Computed values

[Boltzmann equation in r2SCAN+D4] alpha-GeSe (space group Pnma): coherence fraction κC/(κP + κC) at 300 K from r2SCAN BTE calculations = 2.00 %, lattice thermal conductivity (κxx + κyy + κzz)/3 at 300 K (r2SCAN, BTE) = 4.88 W m-1 K-1, average phonon broadening relative to mode frequency at 300 K from the BTE with the r2SCAN functional = 0.90 %, 300 K lattice thermal conductivity (LTC) in the lowest-κ direction from r2SCAN Boltzmann transport calculations = 1.46 W m-1 K-1, κL anisotropy (max/min) at 300 K from the r²SCAN phonon BTE = 6.44 [experiment: thermal conductivity 2.2 W/(m K) (polycrystal, 300 K)]
[Boltzmann equation in r2SCAN+rVV10] MgCd3Se4 (space group P-43m): coherence fraction κC/(κP + κC) at 300 K from r2SCAN BTE calculations = 3.39 %, κL anisotropy (max/min) at 300 K from the r²SCAN phonon BTE = 1.00, 300 K lattice thermal conductivity (LTC) in the lowest-κ direction from r2SCAN Boltzmann transport calculations = 4.73 W m-1 K-1, average phonon broadening relative to mode frequency at 300 K from the BTE with the r2SCAN functional = 1.88 %, direction-averaged lattice thermal conductivity κL at 300 K from dispersion-corrected r2SCAN = 4.73 W m-1 K-1